Simulation summary

According to r2SCAN meta-GGA, a Ge_Al-Nᵢ pair in aluminum nitride has a metastable (−1/0) acceptor level above the valence band of 4.16 eV and a metastable (−2/−1) double acceptor level above the valence band of 3.64 eV.
At the HSE06 with spin–orbit coupling level, mobile electrons in rhombohedral Al₃KCs₂F₁₂ [R3̄m] shows a thermoelectric power (TEP) at 300 K with doping of 1e+18 per cubic centimetre of -402 μV K⁻¹, a thermoelectric power (TEP) at 300 K with doping of 1e+19 per cubic centimetre of -212 μV K⁻¹ and a thermoelectric power (TEP) at 300 K with doping of 1e+20 per cubic centimetre of -68 μV K⁻¹.
At the r2SCAN+U level, orthorhombic SnPa₂CoO₈ [Cmmm] shows an absolute local spin moment on Co including SOC of 2.61 μ_B.
According to r2SCAN+U, triclinic WInMg₂O₆ [P1] has a Curie point Tc of 8.3 K, a mean-field ordering temperature of 11 K, a Curie–Weiss temperature of 11 K, a spin-wave bandwidth of 8.6 meV, a spin-wave stiffness of 24 meV Å² and an exchange stiffness parameter of 0.09 pJ/m.
At the r2SCAN+rVV10 level, P-31m SrSb2O6(11-20) on P42/mnm TiO2(101) shows a work of separation per unit area of 1.42 J/m2, a shortest nearest-neighbour distance across the interface of 1.94 Å and an interface dipole of -0.306 eV.
At the r2SCAN+U level, monoclinic MoLaSr₂O₆ [P2₁/c] shows a shortest Mo–O bond length of 1.92 Å, a shortest La–O bond length of 2.35 Å and a shortest Sr–O bond length of 2.51 Å.
According to r2SCAN+rVV10, tetragonal Be₂SiTe₄ [I4̄] has a magnetization M of 0.00 μB/atom.
According to GGA-PBEsol, CaNi2PdZn2 [P-3m1] has a lowest zone-centre optic mode frequency (negative when imaginary) of 90.27 1/cm.
According to r2SCAN with HSE06 band edges, Cd_Cu in wurtz-stannite CdCu₂SiS₄ (remark: further charges may be stable) has a (0/+1) donor level above the valence band of 2.29 eV and a (0/+1) donor level below the conduction band of 0.04 eV.
At the HSEsol level, tetragonal InPdTiZr [P4mm] shows an electronic DOS in a window of about ±0.2 eV centered on the Fermi energy of 0.709 states/eV per atom and a ⟨vF⟩ of 3.612 10⁵ m/s.
At the r2SCAN+rVV10 level, trigonal ordered CsGdSe₀.₅S₁.₅ [P3m1] shows a CBM effective mass of 0.57 m0.
At the r2SCAN+rVV10 level, cubic copper monotelluride [Fm3̄m] shows a heat of formation of 0.01 eV/atom. In experiments on CuTe (Pmmn), the formation enthalpy is -23.6 kJ/mol, or -0.1223 eV/atom (powder, 298 K, emf).
At the r2SCAN meta-GGA level, triclinic CdThP₂O₈ [P1̄] shows a distance to the convex hull of 0.0 meV atom⁻¹, an E_coh per atom of 5.84 eV/atom, a crystal density of 6.25 g/cm³ and a formation enthalpy with spin-orbit coupling of -2.793 eV/atom.
At the r2SCAN meta-GGA level, orthorhombic Ba₄B₂ON₄ [Cmce] shows a C11 of 98.3 GPa, a C12 of 40.4 GPa, a C13 of 41.5 GPa, a C22 of 91.4 GPa, a C23 of 42.1 GPa and a C33 of 90.1 GPa.
At the r2SCAN meta-GGA level, Sc3Hf2Al3 [Immm] shows an average Bader volume per Sc atom of 12.8 Å^3, an average Bader volume per Hf atom of 22.3 Å^3 and an average Bader volume per Al atom of 26.2 Å^3.
According to r2SCAN meta-GGA, monoclinic magnesium metavanadate [C2/m] ((010) plane strained biaxially by -2.4%, remaining dimensions unchanged) has a lowest zone-centre optic mode frequency (negative when imaginary) of 123.0 1/cm.
At the GGA-PBEsol level, CsIrSe2 [P63/mmc] (on the lattice of CsIrS2) shows a lowest zone-centre optic mode frequency (negative when imaginary) of 45.42 1/cm, a mean electronic dielectric constant ε∞ of 11.34 and an isotropically averaged refractive index n(λ → ∞) of 3.367.
According to r2SCAN with spin–orbit coupling, orthorhombic PtRhNiHf [Pmmm] has a Hf orbital moment for magnetization along the c axis of -0.004 μ_B, a Pt orbital moment for magnetization along the c axis of 0.034 μ_B, a Hf orbital magnetic moment (spin quantization axis along b) of -0.004 μ_B and a Ni orbital magnetic moment (spin quantization axis along b) of 0.031 μ_B.
According to r2SCAN meta-GGA, tetragonal Co₁₂Ge₄C [P4/mmm] has a magnetization M of 0.84 μB/atom.
According to r2SCAN meta-GGA, monoclinic Sc₆Te₂Se(101) surface [C2/m] has a vacuum work function of 3.03 eV.
According to SevenNet-l3i5 (machine-learned potential), orthorhombic AlZnPO [Pca2₁] has a lowest zone-centre optic mode frequency (negative when imaginary) of 79.89 1/cm.
According to r2SCAN meta-GGA, orthorhombic InRh₅Y₆ [Immm] has a colour parameter L* of 69, a CIELAB red-green coordinate a* of 8, a b* value of 4 and a metric chroma C*ab of 9.
According to r2SCAN+rVV10, the (011) surface of C8H7NdO9 [P-1] (ending in H over half a plane of H and O, from the bulk band edges) (remark: 4f levels left out) has an E_vac − E_CBM of 1.82 eV.
At the HSE06 hybrid DFT level, O vacancy in CaGeSiO5 [C2/c] (site 8f at 0.19 0.43 0.91) shows a (0/+2) transition level above the valence band of 3.71 eV, a (0/+2) transition level below the conduction band of 2.01 eV, a (−1/0) acceptor level above the valence band of 5.37 eV, a (−1/0) acceptor level below the conduction band of 0.35 eV, a (−2/−1) double acceptor level above the valence band of 5.53 eV and a (−2/−1) double acceptor level below the conduction band of 0.19 eV.
At the HSE06 hybrid DFT level, monoclinic ScHf₅O₁₂H [P2₁/c] shows a calculated band gap of 5.55 eV.
At the HSE06 hybrid DFT level, trirutile zinc tantalate (uniaxially strained by +1.5% along [001]) shows a calculated smallest valence-to-conduction band gap at the same k-point of 4.453 eV. Experimentally, unstrained ZnTa2O6 (Pbcn) has a band gap of 4.36 eV.
According to PET-OMAD-S (machine-learned potential), tetragonal PdBaSiGe₂ [I4mm] (remark: without LO-TO splitting) has a highest phonon wavenumber at q = 0 (without LO–TO splitting) of 282 1/cm.
According to r2SCAN meta-GGA, BaIn2O4 [P21/m] (at 300 K) has a phonon thermal conductivity of 6.0 W/(m K), an isotopically pure κph of 6.0 W/(m K), a phonon thermal conductivity κph in grains of size 100 nm of 4.0 W/(m K), a phononic thermal diffusivity of 2.7 mm²/s, a volumetric heat capacity at constant volume of 2.20 MJ/(m³ K) and a heat-capacity-weighted relative anharmonic linewidth (% of phonon frequency) of 2.1.
At the r2SCAN meta-GGA level, triclinic Sr₂OsO₆H [P1] shows a critical temperature for antiferromagnetic order of 16 K, a mean-field ordering temperature of 26 K, a Curie–Weiss temperature of -32 K, a spin-wave bandwidth of 15 meV, a largest spin-wave velocity of 11 km s⁻¹ and a min. magnon speed of 2.0 km s⁻¹.
At the r2SCAN meta-GGA level, orthorhombic NiBa₃Te₄ [Cmcm] shows a heat of formation of -1.61 eV/atom.
According to r2SCAN meta-GGA, tetragonal PdMo₄Nb₅ [P4/mmm] has a Nb 4d contribution to N(EF) in states per eV per Nb atom of 0.91, a Mo 4d contribution to N(EF) in states per eV per Mo atom of 0.58 and a Pd 4d contribution to N(EF) in states per eV per Pd atom of 0.68.
At the r2SCAN meta-GGA level, rhombohedral ordered In₁.₅Al₀.₅F₃ [R3̄] shows a crystal density of 4.78 g/cm³, a decomposition energy ΔEd (compound minus competing phases) of 64 meV atom⁻¹ and an E_coh per atom of 4.20 eV/atom.